trigonal K3LiBe2F8 (space group P-3m1, trigonal); r2SCAN meta-GGA; calculated energy gap: 8.32 eV
hexagonal NbAs (space group P63/mmc, hexagonal); r2SCAN meta-GGA; calculated energy gap: 0.00 eV [experimental value: NbAs (I41md): band gap = 0 eV (metallic, no gap)]
TlAuTe (space group P213); HSE06 hybrid DFT; calculated energy gap: 1.11 eV
Tl2Ba3O5Br2 (space group I4/mmm); HSE06 hybrid DFT; calculated energy gap: 0.15 eV